Computed values

| compound | space group | case | theory | remark | atomic volume [Å³/atom] | measured |
|---|---|---|---|---|---|---|
| MnPtGeO6 | P-31c | - | r2SCAN+U | - | 9.7 | - |
| MgTeO4 | I-4 | - | r²SCAN | - | 21.9 | - |
| TaCo3 | P63/mmc | - | PET-OMat-S (machine-learned potential) | - | 12.0 | TaCo3 (Pm-3m): volume = 12.36 Å³/atom (diffraction) |
| MgGeO3 | P4mm | - | MACE-MPA-0+D3(BJ) (machine-learned potential) | - | 11.2 | MgGeO3 (C2/c): volume = 10.88 Å³/atom (293 K, diffraction) |
| rhombohedral BiI3 | - | - | AM05 | it relaxed far from the starting structure | 78.9 | volume = 42.23 Å³/atom (diffraction) |
| Ca6Zn2N | Fm-3m | - | GGA-PBEsol | - | 26.5 | - |
| La2RhAu | Amm2 | - | BEEF-vdW | - | 26.7 | - |
| Ba2Bi2OSe4 | Pnma | - | r²SCAN | - | 30.9 | - |
| Ni2FeF6 | P42/mnm | - | r2SCAN+U | - | 11.5 | - |
| MgZnTe2 | Pm | - | HSE | - | 31.3 | - |
| LiMgOF | P4/mmm | - | r²SCAN | - | 9.1 | - |
| Sc6CP3 | P21/c | - | r²SCAN | - | 18.2 | - |
| SrAl2O(BO3)2 | P312 | - | r²SCAN | - | 13.9 | SrAl2O(BO3)2 (R32): volume = 13.84 Å³/atom (diffraction) |
| Tl2ZrW3O12 | R-3m | - | r²SCAN | - | 15.8 | - |
| Fr2CsScF6 | I4/m | - | r²SCAN | - | 22.6 | - |
| B2 HfRu | Pm-3m | - | LDA | - | 16.1 | volume = 16.77 Å³/atom (diffraction) |
| CuVO3 | Cmcm | - | HSE | - | 14.2 | - |
| VWSb | I4/mmm | - | r2SCAN+rVV10 | - | 19.1 | - |
| Ru2Ir3 | P21/m | - | r²SCAN | - | 13.9 | - |
| MgZn3Se2Te2 | P3m1 | - | PET-OMat-S+D3(BJ) (machine-learned potential) | - | 26.5 | - |
| CaPtAs2 | Cmcm | - | PET-OMat-S (machine-learned potential) | - | 21.3 | - |
| Sc8C3ON3 | R-3m | - | r²SCAN | - | 12.7 | - |
| C6H6INO | P21 | - | SevenNet-l3i5+D3(BJ) (machine-learned potential) | - | 11.2 | - |
| TaAs2 | C2/m | -1% biaxial strain in the (001) plane | r²SCAN | - | 17.8 | - |
| Cd4BeTe5 | I-4 | - | r2SCAN+rVV10 | - | 31.7 | - |
| Y3HfRu4 | P4/mmm | - | r²SCAN | - | 18.8 | - |
| C14H15Cl2HgN3 | P-1 | - | r2SCAN+rVV10 | - | 10.4 | - |
| LiMn2ZrSe6 | P-3m1 | - | r2SCAN+rVV10 | - | 21.4 | - |
| Ca2CdZnSe4 | Pmm2 | - | r²SCAN | - | 30.3 | - |
| Cd2Sn2S3Se | Cm | - | r²SCAN | - | 23.2 | - |
| CrFeNi | I4mm | - | r²SCAN | - | 11.9 | - |
| Fe2PdBr8 | C2/m | - | r2SCAN+U+rVV10 | - | 30.7 | - |